r2SCAN meta-GGA run on InAl3P3Sb (P3m1), on the lattice of InAl3P3As (remark: without LO-TO splitting) finished: highest Γ-point phonon frequency = 488 cm⁻¹
GGA-PBEsol run on Cl1 Lu1 Mo1 O4 (#2), +1% isotropic strain within the (001) plane (remark: without LO-TO splitting) finished: highest Γ-point phonon frequency = 946 cm⁻¹
r2SCAN meta-GGA run on PbO2 (I41/amd) (remark: without LO-TO splitting) finished: highest Γ-point phonon frequency = 625 cm⁻¹; vs expt.: PbO2 (P42/mnm): highest zone-centre phonon = 653 cm⁻¹ (Raman)
SevenNet-l3i5 (machine-learned potential) run on PtAuCuZn (Pmmm) (remark: without LO-TO splitting) finished: highest Γ-point phonon frequency = 185 cm⁻¹
GGA-PBEsol run on gold diantimonide (#58), lattice parameters set to PdSb2 values (remark: without LO-TO splitting) finished: highest Γ-point phonon frequency = 197 cm⁻¹
r2SCAN+rVV10 run on Cd1 Mg2 Se3 (#9) (remark: without LO-TO splitting) finished: highest Γ-point phonon frequency = 302 cm⁻¹
optB88-vdW run on In2 Se1 Te1 (#8) (remark: doubtful: it relaxed to a cell whose proportions differ from the given one's by over 8%; without LO-TO splitting) finished: highest Γ-point phonon frequency = 192 cm⁻¹
BEEF-vdW run on Hg4 S1 Se1 Te2 (#121), +2.4% uniaxial deformation along [110] (remark: without LO-TO splitting) finished: highest Γ-point phonon frequency = 198 cm⁻¹
PET-MAD-S 1.6 (machine-learned potential) run on Br4 Cs2 Pb1 (#12) (remark: without LO-TO splitting) finished: highest Γ-point phonon frequency = 128 cm⁻¹
r2SCAN meta-GGA run on mu-Nb7Co6 (remark: without LO-TO splitting) finished: highest Γ-point phonon frequency = 313 cm⁻¹
HSE06 hybrid DFT run on Na2AcLuS4 (P2/m) (remark: without LO-TO splitting) finished: highest Γ-point phonon frequency = 280 cm⁻¹
MACE-MPA-0 (machine-learned potential) run on Cu1 Ru2 W1 (#225) (remark: without LO-TO splitting) finished: highest Γ-point phonon frequency = 184 cm⁻¹
PET-OMat-S (machine-learned potential) run on Al5 Bi2 P1 Sb2 (#160) (remark: without LO-TO splitting) finished: highest Γ-point phonon frequency = 404 cm⁻¹
r2SCAN+rVV10 run on CaZn(TeO3)2 (C2/c) (remark: without LO-TO splitting) finished: highest Γ-point phonon frequency = 810 cm⁻¹
r2SCAN meta-GGA run on iron monosilicide (#221), -1% isotropic strain within the (111) plane (remark: without LO-TO splitting) finished: highest Γ-point phonon frequency = 362 cm⁻¹; vs expt.: unstrained FeSi (cubic, P213): highest zone-centre phonon = 466 cm⁻¹ (single crystal, 20 K, infrared reflectivity with Kramers-Kronig analysis)
r2SCAN meta-GGA run on Au1 Ca1 Cu1 La1 (#216) (remark: without LO-TO splitting) finished: highest Γ-point phonon frequency = 175 cm⁻¹